Values from experiment

composition & method & volume of the unit cell \\
\hline
InNi3 (Pm-3m, 4 atoms per cell, powder) & experiment & 52.73 Å³, or 13.18 Å³ per atom \\
Cu3Au (L1_2, Pm-3m, Z = 1, 298 K) & experiment & 52.64 Å³, or 13.16 Å³ per atom \\